Computed values

formula	symmetry	case	method	mean atomic volume [Å3/atom]	experimental value
Cu1 Se2 Y1	#156	-	DFT (r2SCAN)	23.1	-
Hf3CuC2	P63/mmc	-	DFT (r2SCAN)	14.4	-
Cs3LaSb2Te6	C2/m	-	r2SCAN+rVV10	40.3	-
Au1 Cu1 Ga1 Ge1 La1	#44	superlattice with a 1 + 1 repeat	vdW-DF3-opt2	19.4	-
Ba2 Pb1 Se3 Sr1 Te1	#6	-	DFT-PBEsol	33.6	-
KMgSb	P4/nmm	-	DFT (r2SCAN)	32.0	volume 31.65 Å³/atom (diffraction)
Au3 Pt1	#123	-	hybrid DFT (HSE06)	16.9	-
Ge1 O6 Pb1 Ti2	#225	pressure: 8 GPa	B3PW91	11.4	-
LaPdNiZn	R3m	-	SevenNet-l3i5 (machine-learned potential)	19.5	-
C6H14N4S2	#2	-	r2SCAN+rVV10	9.9	volume 10.35 Å³/atom (123 K, diffraction)
delafossite silver cobaltite	#166	-	r2SCAN+U	10.9	-
Sr5P3F	P63/mcm	-	r2SCAN+rVV10	25.3	-